At the r2SCAN+rVV10 level, Ag2HfTe3 (C2/m) shows a mean atomic volume of 27.5 Å3/atom. Experiment gives SmCrO3 (Pm-3m) a volume of 11.50 Å³/atom (diffraction). At the SCAN level, perovskite SmCrO3 shows a mean atomic volume of 11.2 Å3/atom. According to vdW-DF2, ScBi3Sb2Se9 (P3m1) has a mean atomic volume of 31.2 Å3/atom. Experimentally, PbS (Fm-3m) has a volume of 25.91 Å³/atom (150 K, diffraction). According to DFT-HSE06, galena (PbS) has a mean atomic volume of 26.6 Å3/atom. At the DFT-r2SCAN level, Sc7GeS5 (Cmcm) shows a mean atomic volume of 18.6 Å3/atom. In experiments on Li3PO4 (Pnma), the volume is 9.93 Å³/atom (diffraction). According to DFT-HSE06, Li3PO4 (I-42m) has a mean atomic volume of 9.6 Å3/atom. At the r2SCAN+rVV10 level, InNbF5 (Imma) shows a mean atomic volume of 17.9 Å3/atom. At the DFT-r2SCAN level, Rb3LiPu2O9 (P-3m1) shows a mean atomic volume of 15.4 Å3/atom.